Computed values

* HfRuRhAl (No. 216): PET-OMAD-S (machine-learned potential) lowest zone-center optical phonon frequency (negative if imaginary) 180.6 cm^-1, average linear CTE at 300 K 7.268 ×10⁻⁶ K⁻¹, Grüneisen parameter at 300 K 1.706, Cp(300 K) 93.04 J/(mol K), standard entropy at 298.15 K 115.08 J/(mol K)
* CaPd2Sn2 (No. 12): r2SCAN energy above the convex hull 17 meV/atom, E_coh per atom 4.05 eV/atom, Fermi-level density of states 0.32 per eV per atom, band-structure Sommerfeld coefficient γ_band 3.75 mJ/(mol K²), crystallographic density Dx 7.12 g/cm³, E_form (SOC) -0.686 eV/atom
* Lu2Ge2O7 (lutetium pyrogermanate) (No. 92): PET-MAD corrected by r2SCAN, by thermodynamic integration enthalpy of fusion from a DFT-corrected potential 156 kJ/mol, volume change on melting (DFT-corrected potential) 4.3 %, m.p. 1894 K
* Mn3Cr5O16 (No. 8): r2SCAN+U energy above the convex hull 102 meV/atom, Fermi-level density of states 0.27 per eV per atom, band-structure Sommerfeld coefficient γ_band 15.4 mJ/(mol K²), crystallographic density Dx 4.59 g/cm³
* a-Si0.71Mg0.29O0.44N0.85: r2SCAN+rVV10 (remark: a learned potential made the glass) phonon entropy Sph (T = 300 K) 1.47 k_B per atom, zero-point energy per atom 101 meV/atom
* Ca2RhPd3As4 (No. 115): r2SCAN energy above the convex hull 82 meV/atom, E_coh per atom 4.11 eV/atom, Fermi-level density of states 0.57 per eV per atom, band-structure Sommerfeld coefficient γ_band 13.4 mJ/(mol K²), crystallographic density Dx 7.08 g/cm³
* Cu2OCl2 (No. 70): r2SCAN 50 K vibrational entropy 16.5 J/(mol K), 100 K vibrational entropy 48.0 J/(mol K), 200 K vibrational entropy 103.5 J/(mol K), 298 K vibrational entropy 144.5 J/(mol K), 600 K vibrational entropy 225.5 J/(mol K), 1000 K vibrational entropy 287.5 J/(mol K); vs experiment: standard entropy 154.3 J/(mol K) (298 K)
* AgCo2Al3 (No. 123): PBEsol+DMFT coefficient of the T-linear term in the electronic heat capacity 10.314 mJ/(mol K²)
* Co2PtPd8 (C2/m), on the lattice of Co2PtNi8: PBEsol+DMFT coefficient of the T-linear term in the electronic heat capacity 112.6 mJ/(mol K²)
* HfPSe (No. 129): r2SCAN+rVV10 energy above the convex hull 79 meV/atom, E_coh per atom 5.53 eV/atom, Fermi-level density of states 0.24 per eV per atom, band-structure Sommerfeld coefficient γ_band 1.71 mJ/(mol K²), crystallographic density Dx 8.27 g/cm³, E_form (SOC) -1.212 eV/atom
* TaRh3 (No. 166): r2SCAN energy above the convex hull 16 meV/atom, E_coh per atom 6.70 eV/atom, Fermi-level density of states 0.50 per eV per atom, band-structure Sommerfeld coefficient γ_band 4.68 mJ/(mol K²), crystallographic density Dx 14.09 g/cm³, E_form (SOC) -0.633 eV/atom
* CaRh6P4 (No. 187): r2SCAN energy above the convex hull 41 meV/atom, E_coh per atom 5.31 eV/atom, Fermi-level density of states 0.47 per eV per atom, band-structure Sommerfeld coefficient γ_band 12.3 mJ/(mol K²), crystallographic density Dx 8.37 g/cm³
* Pb2SbI (R-3m): PET-OMAD-S (machine-learned potential) lowest zone-center optical phonon frequency (negative if imaginary) 42.39 cm^-1, average linear CTE at 300 K 20.82 ×10⁻⁶ K⁻¹, Grüneisen parameter at 300 K 1.756, Cp(300 K) 102.12 J/(mol K), standard entropy at 298.15 K 233.04 J/(mol K)
* La2InAl (Imm2): r2SCAN energy above the convex hull 32 meV/atom, E_coh per atom 3.99 eV/atom, Fermi-level density of states 0.42 per eV per atom, band-structure Sommerfeld coefficient γ_band 3.96 mJ/(mol K²), crystallographic density Dx 6.07 g/cm³
* ZnRhF7 (No. 74): r2SCAN 50 K vibrational entropy 29.7 J/(mol K), 100 K vibrational entropy 78.3 J/(mol K), 200 K vibrational entropy 165.6 J/(mol K), 298 K vibrational entropy 233.1 J/(mol K), 600 K vibrational entropy 372.6 J/(mol K), 1000 K vibrational entropy 483.3 J/(mol K)
* Ti2NbC3 (No. 71): PBEsol+DMFT at 600 K with a fixed double counting magnetic-ion contribution to the states at the poorer edge of the DMFT gap (0 if there is no gap or a wide band sets it) 0.00 %, electronic heat capacity coefficient by DMFT 4.44 mJ/(mol K²)